Experimental results

When MoSi2 (C11b, I4/mmm, 6 atoms per cell) is measured, the conventional cell volume is 79.68 Å³. When InAs (F-43m, 8 atoms per cell) is measured, the conventional cell volume is 221.8 Å³. Researchers measured Na4V2(PO4)3 (NASICON, rhombohedral, R-3c, hexagonal axes, Z = 6) and found that its conventional cell volume is 1478 Å³. Researchers measured La2Pd3Si5 (Ibam, Z = 4, single crystal, single-crystal X-ray diffraction) and found that its conventional cell volume is 716.7 Å³. When Cs2NpBr6 (Fm-3m, Z = 4, diffraction) is measured, the conventional cell volume is 1361 Å³. Researchers measured Cd3SiO5 (P4/nmm, 18 atoms per cell) and found that its conventional cell volume is 231.4 Å³. Researchers measured Nb3Os (A15, Pm-3n, 8 atoms per cell) and found that its conventional cell volume is 135.4 Å³. Researchers measured PtTe2 (CdI2 type, P-3m1, 3 atoms per cell) and found that its conventional cell volume is 72.87 Å³. When C6H2I2OS2 (P-1, Z = 2, 300 K, diffraction) is measured, the conventional cell volume is 461.7 Å³. When CuBr (wurtzite, P63mc, Z = 2, 298 K) is measured, the conventional cell volume is 95.07 Å³. Researchers measured BaFe2S4 (β, I4/m, Z = 2) and found that its conventional cell volume is 312 Å³. When NiS (NiAs type, P63/mmc, 4 atoms per cell) is measured, the conventional cell volume is 54.41 Å³.